Calculated properties

- (111) cubic Pb₂MgTeO₆ surface, top layer a half-occupied layer of Mg, then PbO₃, from the bulk band edges: r²SCAN E_vac − E_CBM 2.09 eV
- RhSn₂ (#225): PBEsol+SOC DOS within ~0.2 eV of EF 0.390 states/eV per atom, Fermi-surface average of vF 7.760 10⁵ m/s
- film of Nb₆C₅ on ZnS(110): r2SCAN with HSE06 band edges (remark: this method failed its lab check) n-type Schottky barrier 1.16 eV, p-type Schottky barrier 2.20 eV
- Lu₁₇Al₁₅O₄₈ (#148): HSE06 computed bandgap energy 6.03 eV
- Ni₃Si(110)/Lu₂O₃(110) stack: r2SCAN+rVV10 closest atomic contact across the interface 1.87 Å, dipole potential step across the interface 1.43 eV
- CsH2PO4 (P21/m): HSE06 Debye characteristic temperature 231 K
- Sc₃TaO₇ (#20): PBEsol lowest zone-center optical phonon frequency (negative if imaginary) -63.87 cm-1, mean electronic dielectric constant ε∞ 5.151, direction-averaged n(0) 2.270
- V₂Si₂O₇ (#2), start: r²SCAN: spin-polarised G0W0@r2SCAN G0W0 quasiparticle energy of the lowest unoccupied d level measured from EC (r2SCAN start) 0.00 eV
- SrMg₂Bi₂(0001)/Bi₂Te₂S(0001) stack: r2SCAN+rVV10 work of separation W_sep 0.38 J m-2, closest atomic contact across the interface 3.08 Å
- LTO La₂NiO₄: r2SCAN+U E above hull 10 meV/atom, crystallographic density Dx 6.96 g cm⁻³; vs experiment: La2NiO4 (Fmmm): density = 7.02 g/cm³ (powder, 298 K, from literature cell parameters, X-ray density)
- La3Pt (Pnma): r²SCAN 450 nm reflectance 56 %, 550 nm reflectance 66 %, 633 nm reflectance 68 %, 650 nm reflectance 68 %
- hexagonal ReB₂: PBE0 C33 1126 GPa, C44 292 GPa, C66 258 GPa; vs experiment: C33 = 1023 GPa (hexagonal ReB2 type, 295 K, resonant ultrasound spectroscopy), C44 = 269 GPa (hexagonal ReB2 type, 295 K, resonant ultrasound spectroscopy), C66 = 241 GPa (hexagonal ReB2 type, 295 K, resonant ultrasound spectroscopy)
- Sm₄Mg₇Ge₆ (#12): r²SCAN average volume of samarium atoms by Bader partitioning 21.2 Å3, average volume of magnesium atoms by Bader partitioning 7.2 Å3, average volume of germanium atoms by Bader partitioning 40.8 Å3
- KSnPS4 (P21/c), N on S's site, site 4e at 0.13 0.08 0.93: r2SCAN with HSE06 band edges number of unpaired electrons per defect of charge +1 0.00, number of unpaired electrons per defect of charge 0 1, number of unpaired electrons per defect of charge -1 0.00
- C-type Yb₂Si₂O₇: r²SCAN absolute local spin moment on Yb including SOC 0.87 μB
- Ca₃Se₂Te (#164), at a pressure of 2 GPa: PBEsol lowest zone-center optical phonon frequency (negative if imaginary) 88.54 cm-1, average κL at 300 K 8.287 W m⁻¹ K⁻¹, κph(300 K) perpendicular to the c axis 8.060 W m⁻¹ K⁻¹, κph ∥ c at 300 K 8.741 W m⁻¹ K⁻¹, average lattice thermal conductivity of the isotopically pure crystal at 300 K 8.691 W m⁻¹ K⁻¹